Computed values

We ran r2SCAN+rVV10 on Sc4Te5Se (C2/m, No. 12) and found that its heat capacity Cv at 50 K is 100 J/(mol K), its heat capacity Cv at 100 K is 181 J/(mol K), its heat capacity Cv at 200 K is 228 J/(mol K), its heat capacity Cv at 298 K is 239 J/(mol K), its heat capacity Cv at 600 K is 247 J/(mol K) and its heat capacity Cv at 1000 K is 248 J/(mol K).
When Sr2CaSe3 (P-3m1) is calculated with r2SCAN+rVV10, the heat capacity Cv at 50 K is 56.4 J/(mol K), the heat capacity Cv at 100 K is 111.0 J/(mol K), the heat capacity Cv at 200 K is 138.0 J/(mol K), the heat capacity Cv at 298 K is 144.6 J/(mol K), the heat capacity Cv at 600 K is 148.2 J/(mol K) and the heat capacity Cv at 1000 K is 149.4 J/(mol K).
We ran r2SCAN on Ag2In2GeO6 (C2/m, No. 12) and found that its heat capacity Cv at 50 K is 52 J/(mol K), its heat capacity Cv at 100 K is 100 J/(mol K), its heat capacity Cv at 200 K is 175 J/(mol K), its heat capacity Cv at 298 K is 217 J/(mol K), its heat capacity Cv at 600 K is 257 J/(mol K) and its heat capacity Cv at 1000 K is 268 J/(mol K).
When mercuric peroxide (HgO2) (C2/m, No. 12) is calculated with r2SCAN+rVV10, the heat capacity Cv at 50 K is 22.8 J/(mol K), the heat capacity Cv at 100 K is 38.1 J/(mol K), the heat capacity Cv at 200 K is 52.5 J/(mol K), the heat capacity Cv at 298 K is 60.6 J/(mol K), the heat capacity Cv at 600 K is 69.9 J/(mol K) and the heat capacity Cv at 1000 K is 72.9 J/(mol K).
When Cu2InF6 (Pnnm, No. 58) is calculated with r2SCAN, the heat capacity Cv at 50 K is 53.1 J/(mol K), the heat capacity Cv at 100 K is 112.5 J/(mol K), the heat capacity Cv at 200 K is 174.6 J/(mol K), the heat capacity Cv at 298 K is 198.0 J/(mol K), the heat capacity Cv at 600 K is 216.9 J/(mol K) and the heat capacity Cv at 1000 K is 221.4 J/(mol K).
We ran r2SCAN+rVV10 on BaPtTe (P6_3/mmc, No. 194) and found that its heat capacity Cv at 50 K is 44.4 J/(mol K), its heat capacity Cv at 100 K is 63.9 J/(mol K), its heat capacity Cv at 200 K is 71.7 J/(mol K), its heat capacity Cv at 298 K is 73.5 J/(mol K), its heat capacity Cv at 600 K is 74.4 J/(mol K) and its heat capacity Cv at 1000 K is 74.7 J/(mol K).
We ran r2SCAN on ScCrS3 (R-3, No. 148) and found that its heat capacity Cv at 50 K is 16.0 J/(mol K), its heat capacity Cv at 100 K is 55.0 J/(mol K), its heat capacity Cv at 200 K is 97.0 J/(mol K), its heat capacity Cv at 298 K is 111.0 J/(mol K), its heat capacity Cv at 600 K is 121.0 J/(mol K) and its heat capacity Cv at 1000 K is 123.5 J/(mol K).
We ran r2SCAN+U on CoFeO(PO4) (Pnma, No. 62) and found that its heat capacity Cv at 50 K is 16.8 J/(mol K), its heat capacity Cv at 100 K is 53.6 J/(mol K), its heat capacity Cv at 200 K is 107.2 J/(mol K), its heat capacity Cv at 298 K is 137.6 J/(mol K), its heat capacity Cv at 600 K is 176.8 J/(mol K) and its heat capacity Cv at 1000 K is 190.4 J/(mol K).
When zinc titanium nitride (ZnTiN2) (I-42d, No. 122) is calculated with r2SCAN, the heat capacity Cv at 50 K is 9.6 J/(mol K), the heat capacity Cv at 100 K is 28.4 J/(mol K), the heat capacity Cv at 200 K is 56.0 J/(mol K), the heat capacity Cv at 298 K is 72.8 J/(mol K), the heat capacity Cv at 600 K is 91.2 J/(mol K) and the heat capacity Cv at 1000 K is 96.4 J/(mol K).
When Li3SbS3 (Pna21) is calculated with r2SCAN, the heat capacity Cv at 50 K is 36.4 J/(mol K), the heat capacity Cv at 100 K is 83.3 J/(mol K), the heat capacity Cv at 200 K is 136.5 J/(mol K), the heat capacity Cv at 298 K is 154.7 J/(mol K), the heat capacity Cv at 600 K is 169.4 J/(mol K) and the heat capacity Cv at 1000 K is 172.9 J/(mol K).
When Ca8Bi3Sb3 (C2) is calculated with r2SCAN+rVV10, the heat capacity Cv at 50 K is 157 J/(mol K), the heat capacity Cv at 100 K is 269 J/(mol K), the heat capacity Cv at 200 K is 325 J/(mol K), the heat capacity Cv at 298 K is 339 J/(mol K), the heat capacity Cv at 600 K is 346 J/(mol K) and the heat capacity Cv at 1000 K is 349 J/(mol K).
We ran r2SCAN+rVV10 on cesium diiodobromide (CsI2Br) (Pnma, No. 62) and found that its heat capacity Cv at 50 K is 70.8 J/(mol K), its heat capacity Cv at 100 K is 90.0 J/(mol K), its heat capacity Cv at 200 K is 97.2 J/(mol K), its heat capacity Cv at 298 K is 98.4 J/(mol K), its heat capacity Cv at 600 K is 99.6 J/(mol K) and its heat capacity Cv at 1000 K is 99.6 J/(mol K).
We ran r2SCAN on YCoB2 (Pnma, No. 62) and found that its heat capacity Cv at 50 K is 8.4 J/(mol K), its heat capacity Cv at 100 K is 30.4 J/(mol K), its heat capacity Cv at 200 K is 58.4 J/(mol K), its heat capacity Cv at 298 K is 74.0 J/(mol K), its heat capacity Cv at 600 K is 91.2 J/(mol K) and its heat capacity Cv at 1000 K is 96.4 J/(mol K).
We ran r2SCAN on Mn2RuSi (F-43m, No. 216) and found that its heat capacity Cv at 50 K is 16.8 J/(mol K), its heat capacity Cv at 100 K is 49.6 J/(mol K), its heat capacity Cv at 200 K is 80.8 J/(mol K), its heat capacity Cv at 298 K is 90.4 J/(mol K), its heat capacity Cv at 600 K is 97.2 J/(mol K) and its heat capacity Cv at 1000 K is 98.8 J/(mol K).
When AgAlCl5 (C2/c) is calculated with r2SCAN+rVV10, the heat capacity Cv at 50 K is 65.8 J/(mol K), the heat capacity Cv at 100 K is 109.2 J/(mol K), the heat capacity Cv at 200 K is 144.9 J/(mol K), the heat capacity Cv at 298 K is 158.9 J/(mol K), the heat capacity Cv at 600 K is 170.1 J/(mol K) and the heat capacity Cv at 1000 K is 172.9 J/(mol K).
We ran r2SCAN+U+rVV10 on CdI2-type manganese diiodide (MnI2) and found that its heat capacity Cv at 50 K is 42.0 J/(mol K), its heat capacity Cv at 100 K is 62.7 J/(mol K), its heat capacity Cv at 200 K is 71.4 J/(mol K), its heat capacity Cv at 298 K is 73.2 J/(mol K), its heat capacity Cv at 600 K is 74.4 J/(mol K) and its heat capacity Cv at 1000 K is 74.7 J/(mol K).
When Sn2OF2 (C2/m, No. 12) is calculated with r2SCAN+rVV10, the heat capacity Cv at 50 K is 38.0 J/(mol K), the heat capacity Cv at 100 K is 70.5 J/(mol K), the heat capacity Cv at 200 K is 99.5 J/(mol K), the heat capacity Cv at 298 K is 111.0 J/(mol K), the heat capacity Cv at 600 K is 120.5 J/(mol K) and the heat capacity Cv at 1000 K is 123.0 J/(mol K).
We ran r2SCAN on In6TeO12 (R-3, No. 148) and found that its heat capacity Cv at 50 K is 63 J/(mol K), its heat capacity Cv at 100 K is 158 J/(mol K), its heat capacity Cv at 200 K is 294 J/(mol K), its heat capacity Cv at 298 K is 367 J/(mol K), its heat capacity Cv at 600 K is 441 J/(mol K) and its heat capacity Cv at 1000 K is 462 J/(mol K).
We ran r2SCAN on SmCuO2 (R-3m) and found that its heat capacity Cv at 50 K is 23.6 J/(mol K), its heat capacity Cv at 100 K is 44.4 J/(mol K), its heat capacity Cv at 200 K is 70.0 J/(mol K), its heat capacity Cv at 298 K is 82.4 J/(mol K), its heat capacity Cv at 600 K is 94.4 J/(mol K) and its heat capacity Cv at 1000 K is 97.6 J/(mol K).
When Be4Te3Se (P-4m2, No. 115) is calculated with r2SCAN, the heat capacity Cv at 50 K is 44.0 J/(mol K), the heat capacity Cv at 100 K is 84.8 J/(mol K), the heat capacity Cv at 200 K is 137.6 J/(mol K), the heat capacity Cv at 298 K is 164.0 J/(mol K), the heat capacity Cv at 600 K is 189.6 J/(mol K) and the heat capacity Cv at 1000 K is 196.0 J/(mol K).
When calcia (CaO) is calculated with r2SCAN, the heat capacity Cv at 50 K is 3.0 J/(mol K), the heat capacity Cv at 100 K is 15.8 J/(mol K), the heat capacity Cv at 200 K is 34.6 J/(mol K), the heat capacity Cv at 298 K is 41.8 J/(mol K), the heat capacity Cv at 600 K is 47.6 J/(mol K) and the heat capacity Cv at 1000 K is 49.0 J/(mol K). In the lab, it shows a heat capacity of 42.8 J/(mol K) (lime, 298 K).
When tetragonal inverse spinel zinc orthogermanate (Zn2GeO4) is calculated with r2SCAN, the heat capacity Cv at 50 K is 16.1 J/(mol K), the heat capacity Cv at 100 K is 50.4 J/(mol K), the heat capacity Cv at 200 K is 102.9 J/(mol K), the heat capacity Cv at 298 K is 131.6 J/(mol K), the heat capacity Cv at 600 K is 161.7 J/(mol K) and the heat capacity Cv at 1000 K is 169.4 J/(mol K). When Zn2GeO4 (R-3) is measured, the heat capacity is 131.9 J/(mol K) (298.15 K, calorimetry).
We ran r2SCAN on sodalite-type Li4Be3(PO4)3Cl and found that its heat capacity Cv at 50 K is 32 J/(mol K), its heat capacity Cv at 100 K is 108 J/(mol K), its heat capacity Cv at 200 K is 253 J/(mol K), its heat capacity Cv at 298 K is 350 J/(mol K), its heat capacity Cv at 600 K is 488 J/(mol K) and its heat capacity Cv at 1000 K is 538 J/(mol K).
When Sc4N2Se3 (C2/m, No. 12) is calculated with r2SCAN, the heat capacity Cv at 50 K is 41.4 J/(mol K), the heat capacity Cv at 100 K is 103.5 J/(mol K), the heat capacity Cv at 200 K is 166.5 J/(mol K), the heat capacity Cv at 298 K is 191.7 J/(mol K), the heat capacity Cv at 600 K is 215.1 J/(mol K) and the heat capacity Cv at 1000 K is 220.5 J/(mol K).